{"formula": "Li2La2Ti3O10 (I4/mmm, 34 atoms per cell, powder X-ray diffraction)", "source": "lab-measured", "unit cell volume [Å³]": 389.6}
{"formula": "Be13Np (NaZn13 type, Fm-3c, Z = 8, Be-rich side of homogeneity range)", "source": "lab-measured", "unit cell volume [Å³]": 1082}
{"formula": "CoS2 (pyrite type, Pa-3, 12 atoms per cell)", "source": "lab-measured", "unit cell volume [Å³]": 168.2}
{"formula": "NaAlH8N2F6 (Fm-3m, Z = 4, 295 K, diffraction)", "source": "lab-measured", "unit cell volume [Å³]": 581.1}
{"formula": "GaN (cubic, F-43m, 8 atoms per cell)", "source": "lab-measured", "unit cell volume [Å³]": 91.73}
{"formula": "Mn2Sb2O7 (Fd-3m, 88 atoms per cell, X-ray powder diffraction)", "source": "lab-measured", "unit cell volume [Å³]": 1037}
{"formula": "Ba2YMoO6 (Fm-3m, 40 atoms per cell, 297.8 K, neutron powder diffraction)", "source": "lab-measured", "unit cell volume [Å³]": 591}
{"formula": "Ho3CrB7 (Cmcm, 44 atoms per cell, diffraction)", "source": "lab-measured", "unit cell volume [Å³]": 500.3}
{"formula": "Gd3Sc2Ga3O12 (garnet, Ia-3d, Z = 8, single crystal)", "source": "lab-measured", "unit cell volume [Å³]": 2000}
{"formula": "MnGa2S4 (C2/c, 84 atoms per cell, diffraction)", "source": "lab-measured", "unit cell volume [Å³]": 1744}
{"formula": "C9H8S (P-1, Z = 2, 100 K, diffraction)", "source": "lab-measured", "unit cell volume [Å³]": 343.6}
{"formula": "CaH6C2N4O4 (P21/c, Z = 4, diffraction)", "source": "lab-measured", "unit cell volume [Å³]": 663.6}
{"formula": "YbB2 (P6/mmm, 3 atoms per cell, diffraction)", "source": "lab-measured", "unit cell volume [Å³]": 34.14}
{"formula": "Mn2Nb2Zn2O9 (P3c1, Z = 2, diffraction)", "source": "lab-measured", "unit cell volume [Å³]": 343.9}
{"formula": "HfRuGe (P-62m, Z = 3)", "source": "lab-measured", "unit cell volume [Å³]": 145.5}
{"formula": "CaV3O7 (Pnma, 44 atoms per cell, 250 K, diffraction)", "source": "lab-measured", "unit cell volume [Å³]": 572.6}